DFT results

When tetragonal As1 Pd3 Sr1 [P4/nmm] is calculated with r2SCAN meta-GGA, the C_abs/V of a small sphere in water (400–700 nm) is 19 μm²/μm³ and the C_abs/V of a small sphere in water (700–1350 nm) is 6.3 μm²/μm³.
When tetragonal Ge1 In2 Mg1 N4 [I4̄2m] ((100) biaxial strain, ε = -1.5%) is calculated with RS-DDH, the calculated band gap E_g is 2.11 eV.
When WMoCr [Amm2] is calculated with r2SCAN meta-GGA, the W-site μ_spin magnitude (incl. SOC) is 0.18 μ_B.
When Al2SiO4F2 [Pnma] is calculated with r2SCAN meta-GGA, the optical permittivity ε_opt is 2.58, the ε_ion is 3.92, the index of refraction is 1.61, the Δn is 0.010, the sub-bandgap reflectance is 0.054 and the optical polarizability is 7.08 Å³ per formula unit. Experimentally, it has a refractive index of 1.62 (topaz, single crystal, at 589 nm) and a size of the birefringence of 0.01 (topaz, at 589 nm).
When orthorhombic Al2 In1 N5 Sc2 [Imm2] is calculated with HSE06 hybrid DFT, the average volume per atom is 12.9 Å³ per atom.
When orthorhombic Mg2 Mn1 O4 [Cmmm] is calculated with HSE06 hybrid DFT, the calculated band gap E_g is 4.08 eV.
When CuFeS2 [I-42d] (on the r2SCAN structure) is calculated with LAK, the calculated band gap E_g is 0.65 eV. When CuFeS2 (I-42d) is measured, the band gap is 0.53 eV.
We ran HSE06 hybrid DFT on monoclinic Al2 B1 In2 P5 [Cm] (+2.4% biaxial strain parallel to (010), zero out-of-plane strain) and found that its calculated band gap E_g is 1.53 eV.
We ran HSE06 + spin-orbit coupling on tetragonal Cu2 O2 Se1 Te1 Y2 [P4mm] and found that its undoped electrical conductivity over relaxation time at 900 K is 5.1e-05 ×10¹⁸ per Ω m s.
We ran r2SCAN meta-GGA on orthorhombic Pt4 Rh9 Ti11 [Cmmm] and found that its minimum titanium–rhodium bond distance d_min is 2.57 Å, its minimum Ti–Ti interatomic distance is 2.60 Å and its minimum titanium–platinum bond distance d_min is 2.67 Å.
We ran r2SCAN meta-GGA on the (11-20) surface of Nb2Ru3Ge2 [R3m] and found that its E_surf is 2.22 J/m².
When orthorhombic Hf5 Sn2 [Cmcm] is calculated with r2SCAN meta-GGA, the interband part of Im ε(ω) at a photon energy of 3 eV is 12 and the interband part of Im ε(ω) at a photon energy of 5 eV is 10.
We ran r2SCAN meta-GGA on tetragonal Ce2 Mg1 Si2 [P4/mbm] and found that its E_f is -0.67 eV atom⁻¹.
We ran r2SCAN meta-GGA on trigonal Ba1 Cu2 Li1 P2 [P3̄m1] and found that its interband part of Im ε(ω) at a photon energy of 3 eV is 7.0 and its interband part of Im ε(ω) at a photon energy of 5 eV is 11.
When RbMgMoF6 [Imma] is calculated with r²SCAN+U shifted to the HSE06 gap, the refractive index n_a at 589 nm is 1.49, the n (E ∥ b, λ = 589 nm) is 1.48 and the refractive index for 589 nm light polarised parallel to the c-axis is 1.48.
We ran r2SCAN meta-GGA on tetragonal P1 Sc1 Ti1 [P4/nmm] and found that its interband part of Im ε(ω) at a photon energy of 0.5 eV is 36, its interband part of Im ε(ω) at a photon energy of 0.75 eV is 24, its interband part of Im ε(ω) at a photon energy of 1 eV is 26, its interband part of Im ε(ω) at a photon energy of 1.25 eV is 24, its interband part of Im ε(ω) at a photon energy of 1.5 eV is 20 and its interband part of Im ε(ω) at a photon energy of 2 eV is 13.